Computed values

YNbO4 [I41/amd, #141] was studied in hybrid DFT (HSE06), where its calculated smallest direct gap equals 5.687 eV. When YNbO4 (monoclinic fergusonite, C2/c) is measured, the band gap is 4.56 eV (powder, 300 K, diffuse reflectance).
Within HSE06 + spin-orbit coupling, hole carriers in NbPtGa [F-43m, #216] is found to have a Seebeck coefficient at 900 K (doping 1e+18 per cm³) of 564 μV/K, a Seebeck coefficient at 900 K (doping 1e+19 per cm³) of 481 μV/K, a Seebeck coefficient at 900 K (doping 1e+20 per cm³) of 295 μV/K and a Seebeck coefficient at 900 K (doping 1e+21 per cm³) of 136 μV/K.
cubic TlBr (110) grown on cubic CeO2 (110), coincidence cell 2 was studied in r2SCAN+rVV10, where its work of separation equals 0.659 J/m², its shortest distance across equals 2.55 Å and its interface dipole equals 1.36 eV.
HgInPSe [R3m, #160] was studied in HSE06+D3, where its calculated least direct gap equals 0.73 eV, its calculated band gap with spin-orbit coupling equals 0.63 eV, its density equals 6.73 g/cm³ and its energy above competing phases equals 19 meV/atom.